DFT results

Task: estimate the DFT-r2SCAN result for orthorhombic V₂Co₃Ni₃ (Pmmm).
Answer: net magnetic moment 0.10 μB per atom

Q: What does r²SCAN+U give for FeGeO3 clinopyroxene (C2/c)?
A: The net magnetic moment is 0.00 μB per atom.

Task: estimate the DFT-r2SCAN result for sanguite (potassium copper trichloride).
Answer: net magnetic moment 0.00 μB per atom

Q: What does r²SCAN+rVV10 give for NiGaSbS4 (P3m1) (remark: the magnetic order is undecided)?
A: The net magnetic moment is 0.00 μB per atom.

Task: estimate the r²SCAN+rVV10 result for MnPdTe2 (R3m).
Answer: net magnetic moment 0.94 μB per atom

Q: What does r²SCANh give for tetragonal Mg₈Hg₇Zn₁₆GeS₃₂ (P4̄2m)?
A: The net magnetic moment is 0.00 μB per atom.

Task: estimate the DFT-r2SCAN result for Na3Tl3CrO8 (R-3m).
Answer: net magnetic moment 0.00 μB per atom

Q: What does optB86b-vdW give for orthorhombic Ba₄Cu (Cmce)?
A: The net magnetic moment is 0.00 μB per atom.

Task: estimate the r²SCAN+rVV10 result for cubic Ba₂MgTaO₆ (Fm3̄m).
Answer: net magnetic moment 0.10 μB per atom

Q: What does rev-vdW-DF2 give for Nb3S2 (I4/mmm)?
A: The net magnetic moment is 0.00 μB per atom.

In the lab, unstrained CoPt (P4/mmm) shows a net moment of 1.2 μB/atom.
Q: What does DFT (LDA) give for L10 CoPt (P4/mmm) ((001)-plane biaxial strain: -2.25%, cell clamped out of plane)?
A: The net magnetic moment is 0.99 μB per atom.

Q: What does DFT-r2SCAN give for tetragonal Ra₂Cu₃O₄Cl₂ (I4/mmm)?
A: The net magnetic moment is 0.08 μB per atom.

Task: estimate the r²SCAN+U result for orthorhombic Nb₂VO₄ (Pbcn).
Answer: net magnetic moment 0.00 μB per atom

Task: estimate the GAM result for CoNiPdInSb (Pmm2) (1 + 1 superlattice).
Answer: net magnetic moment 0.17 μB per atom

Task: estimate the WC result for PuGa2 (P6/mmm) (+0.75% biaxial strain in the (11-20) plane).
Answer: net magnetic moment 1.86 μB per atom

Q: What does MS1 give for Ti3Cr2C2N3 (I4mm)?
A: The net magnetic moment is 0.51 μB per atom.

Task: estimate the DFT-r2SCAN result for orthorhombic Sm₃CoGa₂ (Pnma) (remark: 4f moments left out).
Answer: net magnetic moment 0.00 μB per atom

Q: What does DFT-PBEsol give for cubic Nb₄Ti₄Ru₄Al₃Ga (P4̄3m)?
A: The net magnetic moment is 0.38 μB per atom.

Task: estimate the DFT-r2SCAN result for triclinic KHg₂F₈ (P1̄).
Answer: net magnetic moment 0.00 μB per atom

Q: What does DFT-r2SCAN give for rhombohedral Rb₂MgPu₃O₁₂ (R3̄m)?
A: The net magnetic moment is 0.00 μB per atom.

Task: estimate the BLYP result for gadolinium aluminate perovskite (Pnma) (remark: in its own antiferromagnetic order).
Answer: net magnetic moment 0.00 μB per atom

Q: What does DFT-r2SCAN give for rhombohedral Ta₄C₃SCl (R3m)?
A: The net magnetic moment is 0.00 μB per atom.

Q: What does DFT-r2SCAN give for orthorhombic Mg₁₄MnGa (Amm2)?
A: The net magnetic moment is 0.25 μB per atom.

Q: What does DFT-r2SCAN give for orthorhombic Hf₂Fe₂Co₅ (Fmmm)?
A: The net magnetic moment is 1.27 μB per atom.